DFT results

## C6CoN6NaRb2 in P21/c
r2SCAN meta-GGA results
remark: without LO-TO splitting
highest-frequency Γ mode without LO–TO splitting: 2214 cm^-1

## Cl6NaRbTc in P-31c
r2SCAN+rVV10 results
magnitude of the Na quadrupole coupling constant: 0.965 MHz
highest Na NQR frequency: 0.482 MHz
EFG Vzz (Tc): -0.29 ×10²¹ V/m²
quadrupole asymmetry parameter for technetium: 0.00
magnitude of the Tc quadrupole coupling constant: 0.899 MHz
highest Tc NQR frequency: 0.150 MHz

## Cu3LaSe3 in P-31m
HSE06 hybrid DFT results
theoretical direct band gap: 2.07 eV

## CuLa2Pd3Sb4 in P-4m2
r2SCAN meta-GGA results
magnitude of the Cu quadrupole coupling constant: 4.43 MHz
highest Cu NQR frequency: 2.22 MHz

## lithium hexafluororhodate(IV) (Li2RhF6) in P42/mnm
r2SCAN meta-GGA results
EFG Vzz (Li): -0.043 ×10²¹ V/m²
quadrupole asymmetry parameter for lithium: 0.96
magnitude of the Li quadrupole coupling constant: 0.041 MHz
highest Li NQR frequency: 0.024 MHz
EFG Vzz (Rh): -22.1 ×10²¹ V/m²
quadrupole asymmetry parameter for rhodium: 0.02

## D03 Ta3W
r2SCAN meta-GGA results
bare Drude plasma energy: 8.36 eV
lowest bulk plasmon energy: 23.31 eV
plasmonic figure of merit −ε′/ε″ at 633 nm: 0.02
solar absorptance αs (opaque): 34 %
visible light transmittance of a 10 nm film: 30 %
⟨ε2^inter⟩ (800–2500 nm): 8.4

## Ga2MgSe2Te2 in C2
r2SCAN+rVV10 results
elastic stiffness constant C44: 29.7 GPa
elastic stiffness constant C55: 15.0 GPa
elastic stiffness constant C66: 27.7 GPa
elastic stiffness constant C15: -1.9 GPa
elastic stiffness constant C25: -0.5 GPa
elastic stiffness constant C35: 1.5 GPa

## (100) Cs3S3Sb surface in P213, top layer S, then 2 Cs, from the bulk band edges
r2SCAN+rVV10 results
surface electron affinity χ: 0.92 eV

## chalcopyrite copper gallium disulfide, point defect Mg_Cu, in the growth regime where the defect forms most readily
r2SCAN with HSE06 band edges results
remark: further charges may be stable
ΔHf (EF = E_VBM + Eg/2): 0.56 eV

## nickel selenate (NiSeO4) in Cmcm, T = 300 K
r2SCAN+U results
cubic anharmonicity of the forces at classical thermal amplitudes as a percentage of the harmonic term: 14
four-phonon percentage of the total scattering rate of heat-carrying phonons: 4
tunnelling contribution as a percentage of thermal conductivity: 2

## La2ScVS6 in P21/c
r2SCAN meta-GGA results
electron effective mass mn* (density of states): 0.61 m0
conduction-band effective DOS at 300 K: 1.2e+19 cm^-3
energy separation to the next conduction band of the same spin: 0.38 eV
energy offset to the CBM of the other spin channel: 0.90 eV
mh: 2.1 m0
hole DOS effective mass: 1.3 m0

## Co4CuTi in F-43m
MACE-MPA-0 (machine-learned potential) results
min. optical phonon freq. at Γ (imag. as negative): 85.40 cm^-1

## (110) Cr4KO8 surface in I4/m, top layer a half-occupied layer of K, then O
r2SCAN meta-GGA results
on-site magnetic moment μ of the outermost Cr atoms: 1.70 Bohr magnetons

## CuO6TaV in P1
PBEsol+SOC results
remark: not the ground state
largest atomic spin magnetic moment: 0.568 Bohr magnetons
largest orbital moment magnitude on any atom: 0.039 Bohr magnetons

## C4H12I5N in C2/c
r2SCAN+rVV10 results
theoretical min. direct gap (incl. SOC): 1.30 eV

## Rb2MgBr4 in I4/mmm
r2SCAN+rVV10 results
EFG Vzz (Rb): -0.94 ×10²¹ V/m²
quadrupole asymmetry parameter for rubidium: 0.00
magnitude of the Rb quadrupole coupling constant: 3.03 MHz
highest Rb NQR frequency: 1.52 MHz
EFG Vzz (Mg): -0.41 ×10²¹ V/m²
quadrupole asymmetry parameter for magnesium: 0.00

## (010) MnNaO4Rb2 surface in P21/m, 14.9 Å thick layer
GGA-PBEsol results
theoretical bandgap: 0.80 eV

## CrF8K2 in C2/m
HSE06 hybrid DFT results
theoretical direct band gap: 2.28 eV

## film of TiRu(111) [Pm-3m] on La2TiO5(001) [Pnma]
r2SCAN+rVV10 results
remark: this method failed a lab check: work of separation
ideal work of separation: 2.30 J m-2

## O4PdTi in Cmmm
r2SCAN meta-GGA results
CIELAB lightness: 67
CIELAB a*: 0.00
color parameter b*: -3
colour coordinate C* (CIELAB): 3

## silver hexafluoroarsenate(V) (AgAsF6) in Fm-3m
r2SCAN meta-GGA results
formation energy per atom: -2.05 eV/atom

## InAl3P2As2 in Amm2, +1.2% uniaxial strain along [100]
r2SCAN meta-GGA results
E_strained − E_unstrained: 1.163 meV atom⁻¹
σ_uniaxial (tensile > 0): 1.359 GPa

## rhombohedral dichromium triselenide
GGA-PBEsol results
volume: 19.3 Å3/atom
observed: volume 19.49 Å³/atom (diffraction)

## (100) Nb3Si2 surface in P4/mbm, 13.4 Å thick layer
r2SCAN-L results
remark: doubtful: it includes the strain energy of another functional's geometry
E_surf: 2.40 J m-2

## SrOs2O6 in P-31m
SevenNet-0 (machine-learned potential) results
volume: 14.6 Å3/atom

## As2Pd8Te in C2/m
r2SCAN meta-GGA results
N(EF) with SOC: 0.39 per eV per atom

## Sr2AcNpN4 in P2/m
r2SCAN meta-GGA results
energy above the ground-state hull: 55 meV atom⁻¹
E_coh per atom: 5.05 eV/atom
calculated density: 7.96 g/cm^3
formation energy per atom including spin-orbit coupling: -1.239 eV/atom

## O9Se2V2 in P21/c, point defect N_O, Wyckoff 4e, fractional coordinates (0.06, 0.54, 0.84), defect formation energy minimized over allowed chemical potentials
r2SCAN+rVV10 with HSE06 band edges results
remark: further charges may be stable
ΔHf (EF = E_VBM + Eg/2): 3.86 eV

## AgInSe4Sn in I-4
r2SCAN+rVV10 results
elastic stiffness constant C16: 0.5 GPa

## T2 phase B2SiW5
r2SCAN meta-GGA results
formation energy per atom: -0.27 eV/atom

## L12 Ni3Ti in Pm-3m
HSE12s results
volume: 11.2 Å3/atom
observed: Ni3Ti (P63/mmc): volume 11.67 Å³/atom (diffraction)

## BePb4S3Se2 in I4/mmm
r2SCAN meta-GGA results
harmonic mean of the directional hole effective masses: 0.805 m0